Simulation summary

r2SCAN+rVV10 gives C18H4F4N4S4 in P-1 (at 1.5 GPa) a V/N of 10.9 Å3/atom. In the lab, C18H4F4N4S4 (P-1) at ambient pressure shows a volume of 12.15 Å³/atom (93 K, diffraction). PET-MAD-S 1.6 (machine-learned potential) gives Mg₂PtCu in Fm3̄m, No. 225 a V/N of 15.3 Å3/atom. r2SCAN+U gives LiAcPuO₅ in C2/c, No. 15 a V/N of 15.5 Å3/atom. r2SCAN+rVV10 gives CoIn₂Se₄ in I4̄, No. 82 a V/N of 26.5 Å3/atom.